LaScNiP2 (space group P63mc, No. 186) was studied in r²SCAN, where its distance to the convex hull equals 7 meV/atom, its energy of cohesion equals 5.37 eV per atom, its electronic DOS g(EF) equals 0.03 per eV per atom, its γ_bare equals 0.35 mJ/(mol K²) and its mass density equals 5.31 g/cm^3. Within PBEsol+DMFT, the (110) surface of TiPt2Al (space group P4/mmm) (4.0 Å film) is found to have a Sommerfeld coefficient γ of 10.736 mJ/(mol K²). IrCoNi2Al4 (space group Amm2, No. 38) was studied in PBEsol+DMFT, where its Sommerfeld coefficient γ equals 12.088 mJ/(mol K²). Cs3Rh2O6 (space group R-3, No. 148) was studied in r²SCAN, where its distance to the convex hull equals 0.0 meV/atom, its energy of cohesion equals 3.96 eV per atom, its electronic DOS g(EF) equals 0.11 per eV per atom, its γ_bare equals 2.9 mJ/(mol K²) and its mass density equals 5.41 g/cm^3. MgNiP (space group I4/mmm, No. 139) was studied in PBEsol+DMFT, where its Sommerfeld coefficient γ equals 1.728 mJ/(mol K²). Within r²SCAN, CuSn with Zn on 3 of 10 Sn sites (remark: it fails the test of stability) is found to have a volumetric change from elements to compound of -0.75 %, an energy of formation ΔEf of 0.0218 eV/atom and an energy with respect to the most stable combination of other phases of 0.0905 eV/atom. Within PBEsol+DMFT, CoPt (space group P-3m1) (on the lattice of CoNi) is found to have a Sommerfeld coefficient γ of 20.48 mJ/(mol K²). Na2TiF6 (space group P321, No. 150) was studied in r²SCAN, where its vibrational entropy S_vib at T = 50 K equals 22.5 J/(mol K), its vibrational entropy S_vib at T = 100 K equals 70.2 J/(mol K), its vibrational entropy S_vib at T = 200 K equals 160.2 J/(mol K), its vibrational entropy S_vib at T = 298 K equals 230.4 J/(mol K), its vibrational entropy S_vib at T = 600 K equals 372.6 J/(mol K) and its vibrational entropy S_vib at T = 1000 K equals 484.2 J/(mol K). Experimentally, Eu5Pb3 (I4/mcm) has a density of 8.35 g/cm³ (W5Si3 type). Within r²SCAN, Eu5Pb3 (space group I4/mcm) is found to have a distance to the convex hull of 0.0 meV/atom, an energy of cohesion of 3.12 eV per atom, an electronic DOS g(EF) of 1.47 per eV per atom, a γ_bare of 27.68 mJ/(mol K²), a mass density of 8.51 g/cm^3 and a spin-orbit-corrected formation energy per atom of -0.734 eV per atom. Ba3Ta4O12 (space group Im-3m, No. 229) was studied in r²SCAN, where its distance to the convex hull equals 26 meV/atom, its energy of cohesion equals 7.00 eV per atom, its electronic DOS g(EF) equals 0.18 per eV per atom, its γ_bare equals 8.2 mJ/(mol K²), its mass density equals 8.33 g/cm^3 and its spin-orbit-corrected formation energy per atom equals -3.205 eV per atom. YPd2Al2 (space group I4/mmm, No. 139) was studied in r²SCAN, where its distance to the convex hull equals 62 meV/atom, its energy of cohesion equals 4.77 eV per atom, its electronic DOS g(EF) equals 0.53 per eV per atom, its γ_bare equals 6.25 mJ/(mol K²) and its mass density equals 6.38 g/cm^3. As measured, ZrSi (phase not stated) has a linear thermal expansion coefficient of 8.3 10⁻⁶/K. Within r²SCAN, CrB-type ZrSi is found to have a lowest zone-center optical phonon frequency (negative if imaginary) of 159.9 cm⁻¹, an orientation-averaged linear thermal expansion coefficient αL(300 K) of 7.393 ppm/°C, a Gruneisen gamma at 300 K of 1.587, a heat capacity at 300 K under constant pressure of 44.54 J/(mol K) and an entropy (298.15 K) of 47.64 J/(mol K). Within r2SCAN, quasi-harmonic to first order, at constant pressure, with the electrons' part, if any, AlSbO4 (space group Cmmm) is found to have a r2SCAN-calculated heat capacity Cp at 300 K of 102.6 J/(mol K). Within r²SCAN, Ba6PtAu2Zn (space group R3, No. 146) is found to have a distance to the convex hull of 53 meV/atom, an energy of cohesion of 3.16 eV per atom, an electronic DOS g(EF) of 0.64 per eV per atom, a γ_bare of 15.0 mJ/(mol K²), a mass density of 5.59 g/cm^3 and a spin-orbit-corrected formation energy per atom of -0.515 eV per atom. Y4Pd12In (space group Im-3m, No. 229) was studied in r²SCAN, where its distance to the convex hull equals 23 meV/atom, its energy of cohesion equals 4.85 eV per atom, its electronic DOS g(EF) equals 0.17 per eV per atom, its γ_bare equals 7.0 mJ/(mol K²) and its mass density equals 9.47 g/cm^3. Within r²SCAN, TiV5Mo4 (space group P4/mmm, No. 123) is found to have a distance to the convex hull of 33 meV/atom, an energy of cohesion of 5.14 eV per atom, an electronic DOS g(EF) of 0.89 per eV per atom, a γ_bare of 20.9 mJ/(mol K²) and a mass density of 7.85 g/cm^3. Measurements on ZrTe2 (P-3m1) find a cohesive energy of 4.58 eV per atom (heats of formation), a density of 6.38 g/cm³ and a formation enthalpy of -294.1 kJ/mol (powder, 298.15 K, fluorine combustion calorimetry). ZrTe2 (space group P63mc) was studied in r2SCAN+rVV10, where its distance to the convex hull equals 9 meV/atom, its energy of cohesion equals 4.71 eV per atom, its electronic DOS g(EF) equals 0.21 per eV per atom, its γ_bare equals 1.53 mJ/(mol K²), its mass density equals 6.06 g/cm^3 and its spin-orbit-corrected formation energy per atom equals -1.044 eV per atom. Within r²SCAN, Sc3Hf5N8 (space group R-3m, No. 166) is found to have a vibrational entropy S_vib at T = 50 K of 16 J/(mol K), a vibrational entropy S_vib at T = 100 K of 70 J/(mol K), a vibrational entropy S_vib at T = 200 K of 197 J/(mol K), a vibrational entropy S_vib at T = 298 K of 307 J/(mol K), a vibrational entropy S_vib at T = 600 K of 549 J/(mol K) and a vibrational entropy S_vib at T = 1000 K of 744 J/(mol K). RbAmTe2 (space group R-3m) was studied in r2SCAN+rVV10, where its distance to the convex hull equals 1 meV/atom, its energy of cohesion equals 3.54 eV per atom, its electronic DOS g(EF) equals 0.75 per eV per atom, its γ_bare equals 7.04 mJ/(mol K²), its mass density equals 6.28 g/cm^3 and its spin-orbit-corrected formation energy per atom equals -1.444 eV per atom. Zr5Bi (space group Cmmm, No. 65) was studied in r²SCAN, where its distance to the convex hull equals 54 meV/atom, its energy of cohesion equals 5.28 eV per atom, its electronic DOS g(EF) equals 0.99 per eV per atom, its γ_bare equals 13.98 mJ/(mol K²), its mass density equals 7.89 g/cm^3 and its spin-orbit-corrected formation energy per atom equals -0.142 eV per atom. Within r²SCAN, La2ReO5 (space group I4/m, No. 87) is found to have a vibrational entropy S_vib at T = 50 K of 14.4 J/(mol K), a vibrational entropy S_vib at T = 100 K of 51.2 J/(mol K), a vibrational entropy S_vib at T = 200 K of 124.8 J/(mol K), a vibrational entropy S_vib at T = 298 K of 184.0 J/(mol K), a vibrational entropy S_vib at T = 600 K of 308.0 J/(mol K) and a vibrational entropy S_vib at T = 1000 K of 406.4 J/(mol K). Within r²SCAN, Ti2GaC MAX phase (space group P63/mmc) is found to have a Cv(50 K) of 12.8 J/(mol K), a Cv(100 K) of 35.6 J/(mol K), a Cv(200 K) of 64.8 J/(mol K), a Cv(298 K) of 79.2 J/(mol K), a Cv(600 K) of 93.6 J/(mol K) and a Cv(1000 K) of 97.2 J/(mol K). a-Fe0.57Zr0.08B0.35 was studied in r²SCAN (remark: a learned potential made the glass), where its vibrational entropy (300 K) equals 2.67 k_B per atom and its zero-point energy (ZPE) equals 57.4 meV/atom. Within r2SCAN+U, Na4V2(PO4)3 (space group Cc, No. 9) is found to have a distance to the convex hull of 0.0 meV/atom, an electronic DOS g(EF) of 0.27 per eV per atom, a γ_bare of 13.4 mJ/(mol K²) and a mass density of 3.23 g/cm^3. Within PBEsol+DMFT, PdCuO2 (space group R-3m, No. 166) is found to have a Sommerfeld coefficient γ of 18.680 mJ/(mol K²). Ti4Cd3 (space group P6/mmm, No. 191) was studied in PBEsol+DMFT, where its Sommerfeld coefficient γ equals 34.636 mJ/(mol K²). non-crystalline Ge0.12Te0.38Se0.5 was studied in r2SCAN+rVV10 (remark: a learned potential made the glass), where its vibrational entropy (300 K) equals 5.50 k_B per atom and its zero-point energy (ZPE) equals 22.5 meV/atom. Ho5S7 (space group C2/m, No. 12) was studied in r²SCAN, where its distance to the convex hull equals 3 meV/atom, its electronic DOS g(EF) equals 0.11 per eV per atom, its γ_bare equals 3.1 mJ/(mol K²) and its mass density equals 6.49 g/cm^3. ScCrIr6 (space group P4/mmm, No. 123) was studied in PBEsol+DMFT, where its Sommerfeld coefficient γ equals 13.256 mJ/(mol K²). Mg3CuAl3Si2 (space group P-62m, No. 189) was studied in r²SCAN, where its distance to the convex hull equals 36 meV/atom, its energy of cohesion equals 3.37 eV per atom, its electronic DOS g(EF) equals 0.29 per eV per atom, its γ_bare equals 6.21 mJ/(mol K²) and its mass density equals 3.00 g/cm^3. Within PBEsol+DMFT, Co3Ga (space group Cmcm, No. 63) (same cell size and shape as Co3Si) is found to have a Sommerfeld coefficient γ of 65.52 mJ/(mol K²). Within r²SCAN, K4Zn3InF12 (space group Im-3m) is found to have a distance to the convex hull of 85 meV/atom, an energy of cohesion of 3.77 eV per atom, an electronic DOS g(EF) of 0.19 per eV per atom, a γ_bare of 8.8 mJ/(mol K²) and a mass density of 4.00 g/cm^3.